DFT results

When Ba2ZnWO6 (Fm-3m) is calculated with DFT-PBE, the volume per atom is 13.9 Å³ per atom. Experiment gives it a volume of 13.37 Å³/atom (diffraction).
When KCuZrS3 (Cmcm) is calculated with r2SCAN+rVV10, the volume per atom is 21.1 Å³ per atom.
We ran r2SCAN+rVV10 on TlInSe2 (I-4m2) (no spin) and found that its volume per atom is 28.7 Å³ per atom. As measured, TlInSe2 (I4/mcm) has a volume of 27.90 Å³/atom (diffraction).
When A15 Nb3Sn (Pm-3n) (biaxially strained by +1% in the (001) plane) is calculated with DFT (r2SCAN), the volume per atom is 18.8 Å³ per atom. Measurements on unstrained Nb3Sn (Pm-3n) find a volume of 18.49 Å³/atom (diffraction).
When rock salt LaSe (biaxially strained by +0.5% in the (001) plane) is calculated with DFT-PBEsol, the volume per atom is 27.5 Å³ per atom. As measured, unstrained LaSe (Fm-3m) has a volume of 27.60 Å³/atom (diffraction).
We ran r2SCAN+rVV10 on fcc Sr (nonmagnetic calculation) and found that its volume per atom is 55.7 Å³ per atom. In the lab, Sr (Fm-3m) shows a volume of 56.32 Å³/atom (diffraction).
We ran PET-OMat-S (machine-learned potential) on VB2 (R-3m) and found that its volume per atom is 8.4 Å³ per atom. Experiment gives VB2 (P6/mmm) a volume of 7.82 Å³/atom (diffraction).
When LiTeI (P41) is calculated with r2SCAN+rVV10, the volume per atom is 33.8 Å³ per atom.
We ran rSCAN on NaCl-type NaBr (under an applied pressure of 2 GPa) and found that its volume per atom is 24.4 Å³ per atom. Experiment gives NaBr (Fm-3m) at ambient pressure a volume of 26.64 Å³/atom (diffraction).
We ran DFT-PBEsol on HfGeAs (P4/nmm) and found that its volume per atom is 18.0 Å³ per atom.
We ran DFT (r2SCAN) on K2PdBr2F2 (Cm) and found that its volume per atom is 24.9 Å³ per atom.
We ran DFT (r2SCAN) on Hf2Pt2In (P42/mnm) and found that its volume per atom is 19.1 Å³ per atom.
We ran hybrid DFT (HSE06) on ordered GeTe0.75S0.25 (R3m) and found that its volume per atom is 26.8 Å³ per atom.
When Fe (Fm-3m) is calculated with DFT-PBEsol (remark: doubtful), the volume per atom is 9.8 Å³ per atom. In the lab, Fe (Im-3m) shows a volume of 11.64 Å³/atom (10 K, diffraction).
When Na2Ba3Po2F4 (I4/mmm) is calculated with r2SCAN+rVV10, the volume per atom is 25.8 Å³ per atom.
We ran r2SCAN+D3 on BaIrN (P42/mmc) and found that its volume per atom is 20.5 Å³ per atom.
When Th3Cu4Sn2 (P-3m1) is calculated with DFT (r2SCAN), the volume per atom is 22.2 Å³ per atom.
When Cs2LiCl3 (Cmcm) is calculated with r2SCAN+rVV10, the volume per atom is 30.6 Å³ per atom.
We ran DFT (r2SCAN) on alpha′-Ag3In (Pm-3m) (-1% biaxial strain in the (001) plane) (remark: doubtful: the k-mesh, or the interpolation on it, may be too coarse) and found that its volume per atom is 18.4 Å³ per atom. When unstrained Ag3In (Pm-3m) is measured, the volume is 17.79 Å³/atom (diffraction).
We ran DFT (r2SCAN) on SrAgTeF (P4/nmm) and found that its volume per atom is 22.8 Å³ per atom.
When KCu4Ge2 (R-3m) is calculated with r2SCAN+rVV10, the volume per atom is 17.7 Å³ per atom.
We ran DFT (LDA) on L10 CuPd (P4/mmm) and found that its volume per atom is 12.6 Å³ per atom. In experiments on CuPd (Pm-3m), the volume is 13.34 Å³/atom (diffraction).
We ran DFT (r2SCAN) on NaTmF4 (Pmn21) and found that its volume per atom is 12.0 Å³ per atom.
We ran DFT-PBE on Cu4Sc5O10 (C2/m) and found that its volume per atom is 13.7 Å³ per atom.